Calculated properties

* C14H8Se2 [P21/c]: r2SCAN+D3(BJ) bulk modulus K 11 GPa
* BiCo₂O₆ [P3̄1m]: r2SCAN+U bulk modulus K 192 GPa
* Mg₄NbPt₅ [P4/mmm]: r²SCAN bulk modulus K 152 GPa
* AlCr₄Te₈ [F4̄3m]: r2SCAN+rVV10 bulk modulus K 44 GPa
* PuOBr [P4/nmm]: r²SCAN bulk modulus K 29 GPa
* quartz-type BPO₄ [P3₁21]: r²SCAN bulk modulus K 96 GPa [experimental value: BPO4 (I-4): bulk modulus = 56 GPa (powder, high-pressure X-ray diffraction)]
* Tm2Ta3Ge4 [P21/c]: r²SCAN bulk modulus K 150 GPa
* C₄H₂CoN₂O₅S [P2₁]: r2SCAN+rVV10 bulk modulus K 36 GPa
* MgSe [P63/mmc]: rev-vdW-DF2 bulk modulus K 50 GPa [experimental value: MgSe (Fm-3m): bulk modulus = 62.8 GPa (powder, energy-dispersive X-ray diffraction under pressure)]
* TiCu₃Zn₄ [P4/mmm]: r²SCAN bulk modulus K 123 GPa
* Hf₂MoSi₂ [P4/mbm]: r²SCAN bulk modulus K 183 GPa
* Mg₂C₃ [Pnnm]: r²SCAN bulk modulus K 96 GPa [experimental value: Mg2C3 (β, monoclinic, C2/m): bulk modulus = 103 GPa]